Computed values

Crystal, Space group, System, Theory, Remark, Maximum zone-center phonon frequency (no LO-TO splitting) [cm⁻¹], experiment
B2 MgAg, -, P = 10 GPa, PET-OMAD-S (machine-learned potential), without LO-TO splitting, 260, -
huntite-type HoGa₃(BO₃)₄, -, -, DFT-r2SCAN, without LO-TO splitting, 1323, -
Ti-Ta-W compound TiTaW₂, "P4mm, tetragonal", -, DFT-PBEsol, without LO-TO splitting, 281, -
magnesium mercury selenide MgHgSe₂, "R3m, rhombohedral", -, DFT-PBE, without LO-TO splitting, 258, -
V-Nb compound VNb, "Pm3̄m, cubic", at the lattice parameters of VMn, MACE-MPA-0 (machine-learned potential), without LO-TO splitting, 335, -
Ga₄PAs₃, "P4̄3m, cubic", -, DFT-PBEsol, without LO-TO splitting, 336, -
CoSbS, P213, -0.8% biaxial strain in the (001) plane, DFT-PBEsol, without LO-TO splitting, 357, -
Au-Li compound AuLi, "P6₃/mmc, hexagonal", -, DFT-PBEsol, without LO-TO splitting, 346, -
CaYGeH, "P6̄m2, hexagonal", -, PET-OMAD-S (machine-learned potential), without LO-TO splitting, 1209, -
LaZn, Pm-3m, -, PET-OMAD-S (machine-learned potential), without LO-TO splitting, 120, -
Mg2SiO4, Fd-3m, -1.6% biaxial strain in the (001) plane, DFT-PBEsol, without LO-TO splitting, 831, "unstrained Mg2SiO4 (spinel, Fd-3m): highest zone-centre phonon = 837 cm⁻¹ (powder, micro-Raman)"
rocksalt TiC, "Fm3̄m, cubic", -, PET-OMAD-S (machine-learned potential), without LO-TO splitting, 519, -
defect chalcopyrite CdGa2Se4, I-4, -, r2SCAN+rVV10, without LO-TO splitting, 259, "highest zone-centre phonon = 257 cm⁻¹ (single crystal, room-temperature Raman)"
Ti-Cd compound Ti₂Cd, "I4/mmm, tetragonal", ε_biax = +0.8% in the (001) plane, DFT-r2SCAN, without LO-TO splitting, 279, -
rubidium strontium tungsten oxide Rb₂Sr₂W₃O₁₂, "C2, monoclinic", -, DFT-r2SCAN, without LO-TO splitting, 945, -
ruthenium molybdenum nitride RuMo₃N₄, "P6̄m2, hexagonal", -, DFT-r2SCAN, without LO-TO splitting, 603, -
rocksalt RbF, "Fm3̄m, cubic", P = 2 GPa, DFT-PBEsol, without LO-TO splitting, 172, RbF (Fm-3m) at ambient pressure: highest zone-centre phonon = 156 cm⁻¹ (far-infrared reflection)
zinc-blende GaAs, F-43m, -1.2% uniaxial strain along [110], bond-order (force field), without LO-TO splitting, 308, "unstrained GaAs (F-43m): highest zone-centre phonon = 269.1 cm⁻¹ (polycrystal, 295 K, micro-Raman)"
Nb-Mo compound NbMo₃, "P4/mmm, tetragonal", -, PET-OMat-S (machine-learned potential), without LO-TO splitting, 263, -
Tl, P63/mmc, -, DFT-PBEsol, without LO-TO splitting, 88, -
hexagonal ReB2, P63/mmc, -, DFT-PBEsol, without LO-TO splitting, 800, -
SiTi₃N₂, "Amm2, orthorhombic", -, DFT-r2SCAN, without LO-TO splitting, 675, -
K4Al3Si3O12Cl, P-43n, -, DFT-r2SCAN, without LO-TO splitting, 1113, -
α-quartz BeF₂, -, -, PET-OMAD-S (machine-learned potential), without LO-TO splitting, 858, -
L12 ZrAl3, Pm-3m, -, PET-OMAD-S (machine-learned potential), without LO-TO splitting, 312, -
molybdenum sulfide MoS₂, -, "2D slab, -0.5% uniaxial strain along the shortest lattice vector", DFT (LDA), without LO-TO splitting, 479, -
NaTmTi2O6, Pmn21, -, r2SCAN+rVV10, without LO-TO splitting, 811, -
tantalum gallium nitride TaGaN₂, "P3m1, trigonal", -, DFT-PBEsol, without LO-TO splitting, 609, -
MgZnSe2, P3m1, +2% biaxial strain in the (0001) plane, DFT-PBEsol, without LO-TO splitting, 284, -
B1 TlCl, -, -, PET-OMAD-S (machine-learned potential), without LO-TO splitting, 79, TlCl (Pm-3m): zone-centre TO phonon = 63 cm⁻¹ (infrared reflectivity oscillator fit)
NaNCO, "R3m, rhombohedral", -, DFT-PBEsol, without LO-TO splitting, 2267, -
potassium iodide KI, "Fm3̄m, cubic", P = 4 GPa, PET-OMAD-S (machine-learned potential), without LO-TO splitting, 150, "KI (Fm-3m): highest zone-centre phonon = 101 cm⁻¹ (film, far-infrared transmission)"